PBEsol gives rhombohedral NaLuPo2 (space group R-3m, #166) a lowest optical phonon at the zone centre (negative if imaginary) of 69.27 cm⁻¹.

r2SCAN gives hexagonal PbSi3 (space group P-6m2, #187) a lowest optical phonon at the zone centre (negative if imaginary) of 36.22 cm⁻¹.

MACE-MPA-0 (machine-learned potential) gives Mo2N (space group R-3m) (at 2 GPa) a lowest optical phonon at the zone centre (negative if imaginary) of 127.6 cm⁻¹.

LDA gives cubic MnAl (space group Pm-3m, #221) ((110) plane strained biaxially by -0.8%) a lowest optical phonon at the zone centre (negative if imaginary) of 350.1 cm⁻¹.

HSE06 predicts that Y2Se3 (space group Fddd) (on the lattice of Y2S3) has a lowest optical phonon at the zone centre (negative if imaginary) of 44.13 cm⁻¹.

PBEsol predicts that orthorhombic Ba4SeTe3 (space group Pmmm, #47) has a lowest optical phonon at the zone centre (negative if imaginary) of 42.00 cm⁻¹, a mean electronic relative permittivity of 6.097 and a long-wavelength refractive index (mean over directions) of 2.469.

PBEsol predicts that cubic Sc6SiGeC2 (space group Fm-3m, #225) ((001) plane strained biaxially by -0.8%) has a lowest optical phonon at the zone centre (negative if imaginary) of 84.67 cm⁻¹.

SevenNet-l3i5 (machine-learned potential) predicts that MgZnHg2S4 (space group Cm) has a lowest optical phonon at the zone centre (negative if imaginary) of 26.18 cm⁻¹.

PET-OMat-S (machine-learned potential) predicts that CdSnZn2Te4 (space group I-4) has a lowest optical phonon at the zone centre (negative if imaginary) of 42.15 cm⁻¹.

r2SCAN predicts that tetragonal ZnWO4 (space group I41/a, #88) has a lowest optical phonon at the zone centre (negative if imaginary) of -75.71 cm⁻¹.

r2SCAN gives rhombohedral GaAlP2 (space group R-3m, #166) ((0001) plane strained biaxially by +1%) a lowest optical phonon at the zone centre (negative if imaginary) of 60.12 cm⁻¹.

LDA predicts that orthorhombic CuC2N3 (space group Cmcm, #63) (remark: doubtful: it relaxed to a cell whose proportions differ from the given one's by over 8%) has a lowest optical phonon at the zone centre (negative if imaginary) of 11.77 cm⁻¹.

PBEsol predicts that trigonal RaMgPH (space group P3m1, #156) has a lowest optical phonon at the zone centre (negative if imaginary) of 124.6 cm⁻¹.

PBEsol gives orthorhombic ZnHgS2 (space group Pmn21, #31) ((001) plane strained biaxially by -0.75%) a lowest optical phonon at the zone centre (negative if imaginary) of 12.78 cm⁻¹.

rVV10 gives trigonal Sn2Se3Te (space group P3m1, #156) a lowest optical phonon at the zone centre (negative if imaginary) of 22.50 cm⁻¹.

PBEsol gives InPd2Cu (space group Fm-3m) a lowest optical phonon at the zone centre (negative if imaginary) of 132.1 cm⁻¹.

PBEsol predicts that Pd2Cl5F3 (space group Cm) has a lowest optical phonon at the zone centre (negative if imaginary) of 58.64 cm⁻¹.

PBEsol gives BaPt2Al2 (space group I4/mmm) a lowest optical phonon at the zone centre (negative if imaginary) of 92.92 cm⁻¹, a resistivity from phonons at 300 K (in the basal plane) of 13.12 μΩ cm, a resistivity from phonons at 300 K (along c) of 28.93 μΩ cm, an electron-phonon coupling constant λ of 0.387 and an electrons' mean free path at 300 K of 8.275 nm.

r2SCAN predicts that scheelite-type BaWO4 (space group I41/a) has a lowest optical phonon at the zone centre (negative if imaginary) of 62.21 cm⁻¹, a mean electronic relative permittivity of 3.267, a long-wavelength refractive index (mean over directions) of 1.808 and a birefringence (extraordinary less ordinary index) of -0.001. In the lab, it shows a refractive index of 1.84.

SevenNet-0 (machine-learned potential) gives orthorhombic Nb2Co2Al (space group Immm, #71) a lowest optical phonon at the zone centre (negative if imaginary) of 56.19 cm⁻¹.

r2SCAN predicts that Cu2In4SbPTe4 (space group C222) has a lowest optical phonon at the zone centre (negative if imaginary) of 43.53 cm⁻¹.

HSE06 gives Ir2CoGa (space group P4/mmm) (remark: not the ground state; doubtful) a lowest optical phonon at the zone centre (negative if imaginary) of 91.37 cm⁻¹.

HSE06 predicts that Zr2CoSi2 (space group C2/m) (-3% uniaxial strain along [100]) has a lowest optical phonon at the zone centre (negative if imaginary) of 133.2 cm⁻¹.

HSE06+D3(BJ) predicts that 1T-VS2 (shear strain of +3.38% between the [11-20] and [0001] directions) has a lowest optical phonon at the zone centre (negative if imaginary) of 204.4 cm⁻¹.

PBEsol gives monoclinic VB3 (space group C2/m, #12) a lowest optical phonon at the zone centre (negative if imaginary) of 332.5 cm⁻¹, an electron-phonon coupling constant λ of 0.192 and an electrons' mean free path at 300 K of 18.71 nm.

PET-MAD-S 1.6 (machine-learned potential) gives Sr2Zn4AlInSi2 (space group C2) a lowest optical phonon at the zone centre (negative if imaginary) of 72.78 cm⁻¹.

r2SCAN gives Ga2B2N3As (space group Cm) a lowest optical phonon at the zone centre (negative if imaginary) of -300.1 cm⁻¹.

WC predicts that cubic Sr2AuP (space group Fm-3m, #225) has a lowest optical phonon at the zone centre (negative if imaginary) of 81.23 cm⁻¹.

PET-MAD-S 1.6+D3(BJ) (machine-learned potential) gives orthorhombic SnGe (space group Imm2, #44) (shear strain of +3.38% between the [010] and [100] directions) a lowest optical phonon at the zone centre (negative if imaginary) of 43.87 cm⁻¹.

vdW-DF-cx predicts that In2Pb (space group Fm-3m) has a lowest optical phonon at the zone centre (negative if imaginary) of 82.18 cm⁻¹.

rVV10 predicts that monoclinic InAsS3 (space group C2/m, #12) (using the InSbS3 cell parameters) has a lowest optical phonon at the zone centre (negative if imaginary) of -125.9 cm⁻¹.

r2SCAN predicts that trigonal HfTiGe2C4 (space group P3m1, #156) has a lowest optical phonon at the zone centre (negative if imaginary) of 54.43 cm⁻¹, a mean electronic relative permittivity of 11.31 and a long-wavelength refractive index (mean over directions) of 3.363.